Task: estimate the DFT (r2SCAN) result for GeSb₂Se₄ (R3m).
Answer: r2SCAN band gap without spin-orbit coupling 0.27 eV

Task: estimate the DFT (r2SCAN) result for Na4U3RuN8 (R-3m).
Answer: r2SCAN band gap without spin-orbit coupling 0.21 eV

Task: estimate the DFT (r2SCAN) result for TlSeO₃ (P2₁/c).
Answer: r2SCAN band gap without spin-orbit coupling 2.03 eV

Task: estimate the DFT (r2SCAN) result for K₂TiW₃O₁₂ (R3̄m).
Answer: r2SCAN band gap without spin-orbit coupling 2.96 eV

Q: What does DFT (r2SCAN) give for LaGaI₄ (C2/m)?
A: The r2SCAN band gap without spin-orbit coupling is 1.81 eV.

Task: estimate the DFT (r2SCAN) result for sodalite-type Na₄Ga₃Ge₃O₁₂(BH₄).
Answer: r2SCAN band gap without spin-orbit coupling 4.37 eV

Task: estimate the DFT (r2SCAN) result for K₄Na₂SbAs (P6̄m2).
Answer: r2SCAN band gap without spin-orbit coupling 0.71 eV

Task: estimate the DFT (r2SCAN) result for Rb6O2Se (C2/m).
Answer: r2SCAN band gap without spin-orbit coupling 0.70 eV

Task: estimate the DFT (r2SCAN) result for CsK₄I₅ (Immm).
Answer: r2SCAN band gap without spin-orbit coupling 4.56 eV

Task: estimate the DFT (r2SCAN) result for BeO (F-43m).
Answer: r2SCAN band gap without spin-orbit coupling 7.79 eV
As measured, BeO (wurtzite, P63mc) has a band gap of 10.6 eV.

Task: estimate the DFT (r2SCAN) result for Y₂ScAlS₆ (R3).
Answer: r2SCAN band gap without spin-orbit coupling 2.27 eV

Task: estimate the DFT (r2SCAN) result for Sr₂BiInS₅ (Cmc2₁).
Answer: r2SCAN band gap without spin-orbit coupling 1.88 eV

Task: estimate the DFT (r2SCAN) result for Be₂TeSe (I4̄2d).
Answer: r2SCAN band gap without spin-orbit coupling 2.62 eV

Q: What does DFT (r2SCAN) give for C₁₁H₂₀N₂O₂ (Pc)?
A: The r2SCAN band gap without spin-orbit coupling is 4.92 eV.

Q: What does DFT (r2SCAN) give for LiAgGaBr₅ (C2/c)?
A: The r2SCAN band gap without spin-orbit coupling is 3.14 eV.

Task: estimate the DFT (r2SCAN) result for CsBe2PH2 (Cmcm).
Answer: r2SCAN band gap without spin-orbit coupling 2.84 eV